Calculated properties

BaTaSbO6 [P-31c, trigonal] | r2SCAN | electronic contribution to the dielectric constant: 3.52 | phonon contribution to the static permittivity: 9.02 | refractive index n: 1.88 | double refraction: 0.214 | reflectance in the transparent region below the gap: 0.093 | electronic part of the polarisability (αel): 15.5 Å³ per formula unit
SrScSn [P4/nmm] | r2SCAN | strontium site moment: 0.07 Bohr magnetons | scandium site moment: 0.51 Bohr magnetons | tin site moment: -0.05 Bohr magnetons
Pu3Sb [Pm-3m, cubic] | r2SCAN+rVV10 | Bader volume averaged over Pu sites: 24.6 Å3 | Bader volume averaged over Sb sites: 32.1 Å3
SmNiSi2 [Cmcm, orthorhombic] | r2SCAN | partial DOS of Sm 5d states at EF per eV and Sm atom: 0.53 | partial DOS of Ni 3d states at EF per eV and Ni atom: 0.37 | partial DOS of Si 3p states at EF per eV and Si atom: 0.21
Th2AlH4 [I4/mcm, tetragonal] | r2SCAN | ρλ figure of merit along the worst transport axis: 30.5 ×10⁻¹⁶ Ω m²
NbSbF10 [P-1, triclinic] | r2SCAN+rVV10 | computed VBM–CBM gap: 5.5 eV
Zr2TiCo4As4 [Pm, monoclinic] | r2SCAN | formation energy: -0.7 eV/atom
Li2PaNpO6 [R-3] | r2SCAN | Js: 0.18 T
YbCu2Mo3O12 [P21/m] | r2SCAN+U | average volume per atom: 14 Å³/atom [observed: volume = 13.51 Å³/atom (diffraction)]
Cd2BeTe3 (1 1 0) surface [Cmc21, orthorhombic] | r2SCAN | surface ionisation energy: 5.7 eV
SiO2 (0 0 1) surface [P-1, triclinic], terminated by O over Si, from the bulk band edges | r2SCAN | surface EA: 4.0 eV [observed: SiO2 (amorphous): surface electron affinity = 0.9 eV (298 K)]
1L InSe on a Td-WTe2 electrode | r2SCAN+rVV10 | unrelaxed work of adhesion: 0.243 J/m² | sheet-to-surface distance: 3.316 Å | work function Φ of the contact: 4.579 eV | vacuum level with the sheet relative to that without it: 0.080 eV
MoFeGa [P-62m] | r2SCAN | Mo-site Vzz: -8.36 ×10²¹ V/m² | (Vxx − Vyy)/Vzz at the Mo site: 0.75 | absolute value of the nuclear quadrupole coupling constant of molybdenum: 4.45 MHz | position of the highest-frequency peak in the molybdenum NQR spectrum: 1.23 MHz | Ga-site Vzz: 7.43 ×10²¹ V/m² | (Vxx − Vyy)/Vzz at the Ga site: 0.23
BaMn2Si2O7 [C2/c, monoclinic] | HSE06 | computed direct band gap: 4.18 eV
Cr4Zr3NbF24 [Pm, monoclinic] | r2SCAN+U shifted to the HSE06 gap | computed absorption onset energy minus bandgap: 0.52 eV | threshold energy for direct absorption of 10 per micrometer: 3.10 eV | absorption coefficient at 589 nm from direct transitions: 0.00 per μm | photovoltaic efficiency limit of a 0.5 μm film from direct optical transitions: 2.9 %
SrCdIn2Cl6 [P4mm] | r2SCAN+rVV10 | mean Bader charge on strontium atoms: 1.61 e | mean Bader charge on cadmium atoms: 1.23 e | mean Bader charge on indium atoms: 0.81 e | mean Bader charge on chlorine atoms: -0.74 e